First-principles data

digallium pentatelluride (C2/m) / r2SCAN / mean atomic volume: 30.8 Å3/atom
Ba₅V₅O₁₄ (P3̄m1) / PBEsol (remark: doubtful) / mean atomic volume: 14.0 Å3/atom
Ti₂Co₄CuRh (P4/mmm), at 10 GPa / PBEsol / mean atomic volume: 11.2 Å3/atom
CaPaNb₂O₈ (I4̄) / r2SCAN / mean atomic volume: 12.9 Å3/atom
FeNi₉Si₂ (P4/mmm) / r2SCAN / mean atomic volume: 10.6 Å3/atom
CaY₃Al₈ (R3m) / r2SCAN / mean atomic volume: 20.4 Å3/atom
Ge3MoN3 (P-3m1) / r2SCAN / mean atomic volume: 13.4 Å3/atom
brookite (titanium(IV) oxide) / CHGNet 0.3.0 (machine-learned potential) / mean atomic volume: 11.0 Å3/atom; vs experiment: volume = 10.72 Å³/atom (diffraction)